We ran r²SCAN+rVV10 on BaHg2Br6 (space group C2/c, monoclinic) and found that its calculated least direct gap is 2.44 eV and its calculated band gap with spin-orbit coupling is 2.35 eV. We ran r²SCAN+rVV10 shifted to the HSE06 gap on C12H12N4 (space group P21/c) and found that its onset of direct absorption at 1 per μm is 3.84 eV, its calculated onset above band gap is 0.09 eV, its onset of direct absorption at 10 per μm is 4.61 eV, its direct absorption at 589 nm is 0.00 per μm and its efficiency of an ideal solar cell 0.5 μm thick by direct absorption is 0.2 %. When PbTiO3 (space group P2_1/m, monoclinic) (biaxially strained by -1.5% in the (100) plane) is calculated with HSE06, the volume is 15.3 Å³/atom. Experiment gives unstrained PbTiO3 (P4mm) a volume of 12.63 Å³/atom (diffraction). We ran r2SCAN on NaHoGeO4 (space group Pnma, orthorhombic) and found that its static permittivity is 8.3. We ran DD-RSH-CAM on an interstitial H atom (H_i) in zircon-type YVO4 and found that its emission width at 300 K (hole capture at charge 0) is 0.84 eV. We ran r2SCAN on Cu5RuO4 (space group P2/m, monoclinic) and found that its largest atomic moment is 0.53 μB, its magnetisation is 0.00 T and its size of the spin polarisation at Fermi level is 28 %. We ran r²SCAN+rVV10 shifted to the HSE06 gap on Rb2AuAsS4 (space group P2_1/m, monoclinic) and found that its calculated onset above band gap is 0.24 eV, its onset of direct absorption at 10 per μm is 3.72 eV, its direct absorption at 589 nm is 0.70 per μm and its efficiency of an ideal solar cell 0.5 μm thick by direct absorption is 18.3 %. When CaIn3Sn (space group Cmcm, orthorhombic) is calculated with r2SCAN, the energy of formation is -0.30 eV/atom. When LaSi3 (space group Pm-3m, cubic) is calculated with MACE-MPA-0 (machine-learned potential), the volume is 20.0 Å³/atom. We ran r²SCAN with spin–orbit coupling on hole carriers in Engel's salt (KMgH9C2O10) (remark: The holes are so heavy that they may hop rather than move in bands, which the calculation assumes) and found that its Seebeck coefficient at 900 K (doping 1e+18 per cm³) is 809 μV/K, its Seebeck coefficient at 900 K (doping 1e+19 per cm³) is 610 μV/K, its Seebeck coefficient at 900 K (doping 1e+20 per cm³) is 412 μV/K and its Seebeck coefficient at 900 K (doping 1e+21 per cm³) is 207 μV/K. When RbCuVTe3 (space group P2_1/m, monoclinic) is calculated with r²SCAN+rVV10, the energy above hull is 16 meV/atom, the cohesive energy is 3.52 eV/atom, the density is 5.56 g/cm³ and the formation energy with spin-orbit coupling is -0.613 eV/atom. When SrPdBi2 (space group P4/nmm, tetragonal) is calculated with r²SCAN+rVV10, the states at Fermi level with spin-orbit coupling is 0.53 per eV per atom. We ran HSE06 on Mn2TcO6 (space group P-31m, trigonal) and found that its largest atomic moment is 2.53 μB, its magnetisation is 0.00 T and its lead of parallel spins over the best other order is -43 meV per magnetic atom. When Th6Mg23 (space group Fm-3m, cubic) is calculated with r2SCAN, the plasma frequency is 2.07 eV, the rms Fermi velocity is 2.27 ×10⁵ m/s and the resistivity times mean free path is 29.7 ×10⁻¹⁶ Ω m². We ran r2SCAN on HfGa2Al8 (space group Immm, orthorhombic) and found that its states at Fermi level with spin-orbit coupling is 0.37 per eV per atom. When Ba3ZnGa2 (space group Cmmm, orthorhombic) is calculated with r2SCAN, the resistivity times mean free path along worst axis is 26.0 ×10⁻¹⁶ Ω m². We ran PET-OMAD-S (machine-learned potential) on γ-CuTi-type TiAg (+1.6% [110] uniaxial strain, lateral dimensions fixed) and found that its energy relative to the unstrained cell is 1.555 meV/atom and its uniaxial stress, positive in tension is 1.849 GPa. When LiInTe2 (space group P-4m2) is calculated with HSE06, with r²SCAN's spin-orbit correction, the calculated band gap in the cell is 1.44 eV. In the lab, LiInTe2 (tetragonal, I-42d) shows a band gap of 1.5 eV (direct). When MnFeNi4GaSi (space group P4/mmm) (1 + 1 superlattice) is calculated with HSE06 (remark: doubtful: it includes the strain energy of another functional's geometry), the energy of formation is -0.38 eV/atom. We ran LDA on EuCd2P2 (space group P-3m1) and found that its energy of formation is -0.66 eV/atom. When AlV2O4 (space group I4_1/amd, tetragonal) is calculated with r²SCAN+U, the spin polarisation of a current along its best direction is 89 %, the largest altermagnetic splitting is 0.98 eV and the mean altermagnetic splitting is 0.095 eV. We ran r²SCAN+rVV10 on the 2D heterostructure CdBr2/MoS2 and found that its binding energy is 12.9 meV/Å², its spacing is 3.45 Å and its interface dipole is -0.0672 eV. When a substitutional Ni impurity at the As site (Ni_As) in Sr5BiAs2 (space group Fmmm, orthorhombic) (site fraction 1/8) is calculated with r²SCAN+rVV10, the density of states within about 0.4 eV of the Fermi level is 0.153 states/eV per atom, the spin polarisation near the Fermi level is -5.05 %, the net spin moment of the cell is 3 μB and the largest spin moment on one atom is 0.159 μB. When Cs2K4Fe2O5 (space group C2/m, monoclinic) is calculated with r²SCAN with spin–orbit coupling, the orbital moments (spins along b, Fe) is 0.038 μB and the orbital moments (spins along [1 0 0.91], Fe) is 0.030 μB. When NbW2 (space group Fmmm, orthorhombic) is calculated with r2SCAN, the states at Fermi level with spin-orbit coupling is 0.43 per eV per atom and the cohesive energy with spin-orbit coupling is 7.23 eV/atom. When TiCr3Al2C2 (space group P3m1) is calculated with r2SCAN, the net moment is 0.00 μB/atom. When hole carriers in La2MgZnS5 (space group Cmc2_1, orthorhombic) is calculated with r²SCAN with spin–orbit coupling, the Seebeck coefficient at 300 K (doping 1e+18 per cm³) is 484 μV/K, the Seebeck coefficient at 300 K (doping 1e+19 per cm³) is 291 μV/K, the Seebeck coefficient at 300 K (doping 1e+20 per cm³) is 143 μV/K and the Seebeck coefficient at 300 K (doping 1e+21 per cm³) is 51 μV/K. When B substituting for Ga (site 5 of 5) in Ga7AlP6As2 (space group Cmm2) (14.3% B) is calculated with HSE06, the calculated widest gap near the Fermi level is 1.682 eV and the calculated gap between filled and empty levels is 1.682 eV. We ran r²SCAN+rVV10 on SnGe3SeTe3 (space group Pm, monoclinic) (biaxially strained by -1.5% in the (001) plane) (remark: without LO-TO splitting) and found that its top optical phonon is 213 cm-1. We ran r2SCAN on the (101) surface plane of SrZrSe3 (space group Pnma, orthorhombic) and found that its surface energy is 0.48 J/m2. We ran PBEsol on a substitutional Au impurity at the Ni site (Au_Ni) in Fe4NiAl5 (space group P4/mmm, tetragonal) (site fraction 1/4) and found that its lattice constant a is 2.875 Å, its lattice constant c is 14.18 Å, its mean distance from the doped site to its 8 nearest neighbours is 2.607 Å and its change in volume per atom is 1.687 %. We ran r2SCAN on GdCuO2 (space group R-3m) and found that its electrons per atom (filled shells, Gd 5d) is 1.2, its band centre from the valence band top (filled shells, Gd 5d) is -3.61 eV, its electrons per atom (filled shells, Gd 4f) is 7.1, its band centre from the valence band top (filled shells, Gd 4f) is -3.29 eV, its electrons per atom (filled shells, Cu 3d) is 9.6 and its band centre from the valence band top (filled shells, Cu 3d) is -0.98 eV.